Simulation summary

## aluminum tungstate in #60
r2SCAN meta-GGA results
mean atomic volume: 15 Å3/atom

## KNa2GaO3 in #62, (010)-oriented surface
r2SCAN meta-GGA results
E_surf: 0.8 J/m^2

## Cs2GeSe4 in #12, (11-1)-oriented surface, top layer Cs, then Se, from the bulk band edges
r2SCAN+rVV10 results
surface electron affinity: 2.3 eV

## Li2ScTlS2Se2 in #1, -2.25% uniaxial deformation along [010], cell otherwise fixed
evGW0@r2SCAN results
calculated Eg (direct): 3.545 eV

## ordered AgGaTe0.5S1.5 in #5, hydrogen interstitial
r2SCAN with HSE06 band edges results
ε(+1/−1) − Ev: 1.46 eV
Ec − ε(+1/−1): 0.45 eV

## Ba2ZrS4 in I4/mmm
r2SCAN+rVV10 with HSE06 band edges results
n-type doping limit below the CBM: -1.50 eV

## Pd3CuGe2 in Ibam
r2SCAN meta-GGA results
R(450 nm): 48 %
R(550 nm): 52 %
R(633 nm): 59 %
R(650 nm): 59 %

## ordered Hf0.5Zr0.5Ru in #225
r2SCAN meta-GGA results
bulk elastic modulus: 201 GPa

## D022 VPt3 in #139
MACE-MPA-0 (machine-learned potential) results
mean atomic volume: 15 Å3/atom
observed: volume 14.36 Å³/atom (diffraction)

## Rb2K3NaBr6 in #12
r2SCAN+rVV10 results
main component Vzz of the EFG tensor at Rb: 0.78 ×10²¹ V/m²
quadrupole asymmetry parameter for rubidium: 0.07
Rb quadrupolar coupling constant CQ (absolute value): 2.50 MHz
highest-frequency Rb NQR line: 1.25 MHz
main component Vzz of the EFG tensor at Na: -0.146 ×10²¹ V/m²
quadrupole asymmetry parameter for sodium: 0.42

## Er (10-10) [P63/mmc]/CdCl2 (0001) [R-3m] interface, fit 2
r2SCAN+rVV10 results
minimum interfacial distance: 2.60 Å
interface dipole barrier: -1.01 eV

## SrBi2ZrO6 in R3, at 2 GPa
r2SCAN meta-GGA results
a-axis length: 6.002 Å
lattice parameter c: 14.82 Å
theoretical density: 7.464 g/cm3
average nearest-neighbor distance: 2.181 Å
shortest O–X distance (X in the first shell): 2.053 Å
maximum first-shell O–neighbour separation r_max: 2.403 Å

## Pd4AuAs in #12
r2SCAN meta-GGA results
4d-projected electron count per Pd site in the occupied bands: 9.3
band center ε_4d − EF of occupied Pd states: -2.76 eV
5d-projected electron count per Au site in the occupied bands: 9.7
band center ε_5d − EF of occupied Au states: -4.25 eV
4s-projected electron count per As site in the occupied bands: 1.6
band center ε_4s − EF of occupied As states: -12.01 eV

## SrAl2S4 in I422
DD-RSH-CAM results
calculated energy band gap: 5.8 eV

## AgMnSnS4 in #74
r2SCAN meta-GGA results
modulus of rigidity (G): 24.3 GPa
tensile modulus: 65.4 GPa
Poisson's ratio (μ): 0.34
theoretical density: 4.63 g/cm3
inverse volume compressibility: 68.8 GPa
universal elastic anisotropy index: 1.1

## Ni3Zn in #221
PBEsol+SOC results
DOS within ~0.2 eV of EF: 1.099 states/eV per atom
largest local spin magnetic moment μ_spin: 0.421 μ_B
largest magnitude of the atomic orbital moment μL: 0.039 μ_B

## LiVO2 in C2/m
r2SCAN+U results
bulk elastic modulus: 130 GPa

## K2U3WO12 in #2
r2SCAN+U results
calculated energy band gap: 1.5 eV

## zinc azide in #14, oxygen dopant on a nitrogen site, position 4e, fractional coordinates 0.16, 0.54, 0.67, with the crystal's decomposition phases as atomic reservoirs
r2SCAN+rVV10 with HSE06 band edges results
E_form at the VBM (q = +1): 0.25 eV
E_form at the VBM (q = 0): 2.20 eV
E_form at the VBM (q = -1): 3.61 eV

## La8IrCu2 in #12
r2SCAN meta-GGA results
unscreened free-carrier plasma energy ħω_p: 2.52 eV
lowest bare plasma energy over all polarisations: 2.23 eV
ħω of the lowest plasmon: 10.80 eV
−ε′/ε″ (633 nm): 0.44
fraction of incident sunlight absorbed by an opaque specimen: 36 %
T_vis of a 10 nm film: 23 %

## K2PaWO6 in #225
r2SCAN meta-GGA results
unscreened free-carrier plasma energy ħω_p: 1.84 eV
ħω of the lowest plasmon: 0.85 eV
transparency bandwidth above the plasmon resonance: 0.26 eV
fraction of incident sunlight absorbed by an opaque specimen: 81 %
T_vis of a 10 nm film: 91 %
interband ε2 averaged over 800–2500 nm: 2.4

## AgPdCrO4 in #74, at T = 300 K
r2SCAN+U results
frequency at which the normalised accumulated lattice thermal conductivity for 100 nm crystallites reaches 50%: 161 cm-1
frequency at which the normalised accumulated lattice thermal conductivity for 100 nm crystallites reaches 90%: 319 cm-1

## Cs2HfF6 in P-3m1, (0001) surface, ending in Cs over 3 F, from the bulk band edges
r2SCAN meta-GGA results
VBM depth below vacuum: 8.3 eV

## Mg3MnN4 in #31, at T = 600 K
r2SCAN meta-GGA results
frequency at which the normalised accumulated lattice thermal conductivity for 100 nm crystallites reaches 50%: 124 cm-1
frequency at which the normalised accumulated lattice thermal conductivity for 100 nm crystallites reaches 90%: 273 cm-1